formula & symmetry & system & functional & remark & result & experiment \\
\hline
Li2CN2 & I4/mmm & Cu on Li's site, in the growth that favours it most & r2SCAN with HSE06 band edges & - & energy of formation for net charge +1 with the electron chemical potential at the VBM 0.07 eV; energy of formation for net charge 0 with the electron chemical potential at the VBM 1.93 eV; energy of formation for net charge -2 with the electron chemical potential at the VBM 12.17 eV & - \\
monoclinic Pd$_{8}$Mg$_{2}$Sb & C2/m, No. 12 & - & r2SCAN meta-GGA & - & plasma frequency ω$_{p}$ 4.25 eV; rms electron group velocity at E$_{F}$ 5.39 ×10⁵ m/s; bulk resistivity × electron mean free path 16.1 ×10⁻¹⁶ Ω m²; lowest free-carrier plasma energy 3.66 eV; maximum Drude plasma frequency 4.94 eV; best-axis ρλ 12.5 ×10⁻¹⁶ Ω m² & - \\
rhombohedral ScYAs$_{2}$ & R$\bar{3}$m, No. 166 & - & r2SCAN meta-GGA & - & worst-axis ρ$_{0λ}$ 69.0 ×10⁻¹⁶ Ω m² & - \\
Sc2Ir3Ga & P-3m1 & - & r2SCAN meta-GGA & - & average volume per atom 15.5 Å³ per atom & - \\
C12H12BN8Tl & P-1 & (001) surface, ending in H (out of NH) over half a plane of C2H2, C, H, N (out of NH) and Tl & r2SCAN+rVV10 & - & average surface stress (f$_{xx}$ + f$_{yy}$)/2 (positive in tension) -0.1 N/m & - \\
tetragonal Ni$_{9}$FeTi$_{2}$ & P4/mmm, No. 123 & - & r2SCAN meta-GGA & - & unscreened Drude plasma frequency ħω_p 2.60 eV; lowest unscreened intraband plasma energy over electric-field directions 2.45 eV; energy of the lowest plasmon mode 12.05 eV; LSPR quality factor −ε′/ε″ (λ = 633 nm) 0.14; opaque-surface solar absorptance α$_{sol}$ 34 %; luminous transmittance of a 10 nm thick film 10 % & - \\
orthorhombic AlCoGe & Imma, No. 74 & - & MACE-MPA-0 (machine-learned potential) & - & bulk elastic modulus 127 GPa & - \\
CoMnV4O12 & C2 & - & r2SCAN+U & - & bulk elastic modulus 59 GPa & - \\
AlSiO3 & P-31m & -1% uniaxial strain along [1-100] & HSE06+BSE & doubtful: the reference from which the result counts may be unsound & E$_{b}$^exc of the direct-exciton ground state 1.336 eV & - \\
monoclinic Ag$_{6}$W$_{3}$O$_{20}$Te$_{4}$ & C2/c, No. 15 & Nb replacing W (NbW), site 8f at 0.16 0.31 0.34 & HSE06 hybrid DFT & further charges may be stable & trap level E$_{t}$ − E$_{v}$ (0/-) 0.62 eV; trap depth E$_{c}$ − E$_{t}$ (0/-) 3.27 eV & - \\
hexagonal BiRuLa$_{3}$ & P6$_{3}$/mmc, No. 194 & - & r2SCAN+rVV10 & - & Ru quadrupolar coupling constant C$_{Q}$ (absolute value) 147 MHz; maximum ruthenium nuclear quadrupole resonance (NQR) frequency 44.1 MHz; principal EFG component V$_{zz}$ at the Bi site -8.01 ×10²¹ V/m²; (V$_{xx}$ − V$_{yy}$)/V$_{zz}$ at the Bi site 0.00; Bi quadrupolar coupling constant C$_{Q}$ (absolute value) 81.8 MHz; maximum bismuth nuclear quadrupole resonance (NQR) frequency 13.6 MHz & - \\
monoclinic Cu$_{2}$Ca$_{3}$SrO$_{6}$ & Cm, No. 8 & - & r2SCAN shifted to the HSE06 gap & - & theoretical E$_{onset}$ − E$_{g}$ 0.26 eV; optical absorption edge at 10 μm⁻¹ (direct transitions only) 3.58 eV; 589 nm absorption coefficient due to k-conserving transitions 0.00 per μm; theoretical maximum power conversion efficiency of a 0.5 μm thick solar cell from direct absorption 1.3 % & - \\
monoclinic VCr$_{4}$TlS$_{8}$ & Cm, No. 8 & - & r2SCAN meta-GGA & - & stiffness matrix element C$_{44}$ 40.3 GPa; stiffness matrix element C$_{55}$ 33.8 GPa; stiffness matrix element C$_{66}$ 40.6 GPa; stiffness matrix element C$_{15}$ 4.9 GPa; stiffness matrix element C$_{25}$ 7.2 GPa; stiffness matrix element C$_{35}$ 15.6 GPa & - \\
cubic Cr$_{4}$GaNiS$_{8}$ & F$\bar{4}$3m, No. 216 & - & r2SCAN meta-GGA & - & average on-site force constant of Ni 115 N/m; average on-site force constant of Ga 164 N/m; average on-site force constant of Cr 190 N/m; average on-site force constant of S 166 N/m & - \\
Li2Pd & P6/mmm & holes & HSE06 + SOC & - & S (900 K, doping 1e+18 cm⁻³) -9 μV/K; S (900 K, doping 1e+19 cm⁻³) -9 μV/K; S (900 K, doping 1e+20 cm⁻³) -9 μV/K; S (900 K, doping 1e+21 cm⁻³) -9 μV/K & - \\
monoclinic VSnCaO$_{5}$ & C2/c, No. 15 & - & HSE06 hybrid DFT & - & electronic part of the relative permittivity (ε$_{el}$) 3.81; index of refraction 1.95; optical birefringence 0.118; reflectivity below the band gap 0.104; electronic polarizability volume 12.1 Å³ per formula unit & - \\
triclinic chromium thiophosphate & P$\bar{1}$, No. 2 & at 300 K & r2SCAN+rVV10 & - & median heat-carrier speed in the most thermally conductive direction 3.2 km/s; median lifetime of the phonons responsible for heat conduction along the easiest heat-flow direction 11 ps & - \\
tetragonal NbTiCN & P4/mmm, No. 123 & - & DFT (PBEsol) & - & mean density of states in a window of roughly ±0.2 eV centred on E$_{F}$ 0.374 states/eV per atom; ⟨v$_{F}$⟩ 7.269 10⁵ m/s; shear modulus (VRH average) 200.1 GPa; VRH-averaged elastic modulus E 493.4 GPa; elastic modulus C$_{11}$ 556.0 GPa; elastic modulus C$_{12}$ 220.2 GPa & NbTiCN (alloy, Fm-3m): Young's modulus = 460 GPa (sound velocity) \\
film of Ga$_{4}$GeO$_{8}$ (20$\bar{1}$) on calcium hexafluoroplatinate (11$\bar{2}$0) & - & - & r2SCAN+rVV10 & - & ideal work of separation 1.25 J m⁻²; shortest nearest-neighbor distance across the interface 2.09 angstrom; potential step due to the interface dipole 1.53 eV & - \\
tetragonal BiLaS & P4/nmm, No. 129 & -2.4% biaxial strain in the (001) plane, other dimensions held & LAK & doubtful: the k-mesh, or the interpolation on it, may be too coarse & mean density of states in a window of roughly ±0.2 eV centred on E$_{F}$ 0.079 states/eV per atom & - \\
orthorhombic GaCu$_{2}$Ca$_{2}$ (101) surface & Immm, No. 71 & Ca-terminated, with Ga beneath and, on the other side, terminated by 2 Cu, with Ca beneath & r2SCAN meta-GGA & - & mean surface excess energy per unit area 1.01 J m⁻²; average of the principal surface stresses (mean of both faces, tension positive) 0.7 N/m & - \\
NaNiO2 & P21/c & (010) surface, 13.5 Å film & HSEsol & doubtful: this k-mesh is coarse for a metal & surface electron affinity χ 3.06 eV & - \\
Li6CuCl8 & I4/mmm & - & r2SCAN+U & - & formation energy -1.79 eV atom⁻¹ & - \\
Rh3F4 & R3 & - & r2SCAN meta-GGA & - & average volume per atom 12.2 Å³ per atom & - \\